DFT results

Calculations on NiGaBO4 (Cmcm) with r²SCAN+U yield a shear modulus G of 92.0 GPa, a tensile modulus of 240 GPa, a Poisson's coefficient ν of 0.30, a theoretical density of 5.40 g/cm^3, an inverse volume compressibility of 196 GPa and a universal elastic anisotropy (A_U) of 0.78.
Calculations on molybdenum (+3% [001] uniaxial strain) with r²SCAN-L yield a cell volume per atom of 16.0 Å3/atom. In experiments on unstrained Mo (Im-3m), the volume is 15.57 Å³/atom (diffraction).
With strained cells' stresses (r²SCAN), we obtain for chalcopyrite MgSnAs2 (I-42d) (temperature: 900, bands: hse06, carriers: electrons, doping: 19) a longitudinal elastic modulus (AMSET input) of 87 GPa.
Calculations on GaLa2Te (Cmcm) with Boltzmann equation in r²SCAN+rVV10 yield a Wigner coherence term as a fraction of the total lattice thermal conductivity at room temperature (r2SCAN, Boltzmann transport) of 2.64 % and an average phonon broadening relative to mode frequency at room temperature from the BTE with the r2SCAN functional of 1.60 %.